| compound | symmetry | system | functional | remark | result | observed |
|---|---|---|---|---|---|---|
| BaCu$_{4}$TiO(PO$_{4}$)$_{4}$ | No. 90 | absolute temperature 600 K | r²SCAN | - | median free path (heat carriers) 7.9 nm; median speed (heat carriers) 2.3 km/s; median lifetime (heat carriers) 3.6 ps | - |
| ordered Rb$_{0.5}$Li$_{0.5}$BCl$_{4}$ | No. 148 | - | r2SCAN + SOC | - | valence spin splitting 0.00 meV; valence spin splitting coefficient α 0.00 eV Å; conduction spin splitting 0.00 meV; conduction spin splitting coefficient α 0.00 eV Å | - |
| ZrSiC$_{2}$ | No. 160 | - | LDA | - | formation energy 0.03 eV per atom | - |
| C6H4Cl2N2O2 | P21/c | - | r2SCAN+rVV10 | - | formation energy -0.15 eV per atom | - |
| Ga7Te10 | R32 | - | r²SCAN | - | powder d 22.5 pm/V; largest d with pump and harmonic polarised alike 32.6 pm/V; Miller ratio 0.044 pm/V | - |
| Cs$_{2}$KCuF$_{6}$ | No. 225 | - | r2SCAN and HSE06 | - | static dielectric constant 6.3 | - |
| Y$_{2}$RhPt$_{3}$Ge$_{4}$ | No. 115 | - | r²SCAN | - | elastic constant (C11) 189 GPa; elastic constant (C12) 114 GPa; elastic constant (C13) 140 GPa; elastic constant (C33) 192 GPa; elastic constant (C44) 51.3 GPa; elastic constant (C66) 61.3 GPa | - |
| Pr$_{2}$Co$_{2}$Al | No. 15 | - | r²SCAN | - | volume 20.7 Å³ per atom | volume = 20.27 Å³/atom (diffraction) |
| trigonal Pr$_{2}$O$_{3}$(0001)/hexagonal ZnS(0001)A [4H polytype] stack | - | - | r2SCAN+rVV10 with HSE06 band edges | 4f levels left out | valence offset (film less substrate) -1.52 eV; conduction offset (film less substrate) 0.23 eV | - |
| Ba$_{5}$Ga$_{5}$Sn | No. 187 | - | rev-vdW-DF2 | - | density of states within about 0.4 eV of the Fermi level 0.437 states/eV per atom | - |
| CaMnTe2O8 | C2/m | - | PBEsol | - | shear modulus (Hill average) 36.65 GPa; Young's modulus (Hill average) 93.07 GPa; largest spin moment on one atom 2.451 μB; Poisson's ratio (Hill average) 0.270; longitudinal speed of sound in a polycrystal 4.962 km/s; transverse speed of sound in a polycrystal 2.786 km/s | - |
| Ta$_{3}$Ni$_{2}$Si | No. 227 | - | r²SCAN | - | electrons per atom (filled shells, Ta 5d) 4.1; band centre from the Fermi level (filled shells, Ta 5d) -2.54 eV; electrons per atom (filled shells, Ni 3d) 8.8; band centre from the Fermi level (filled shells, Ni 3d) -2.71 eV; electrons per atom (filled shells, Si 3p) 3.2; band centre from the Fermi level (filled shells, Si 3p) -4.64 eV | - |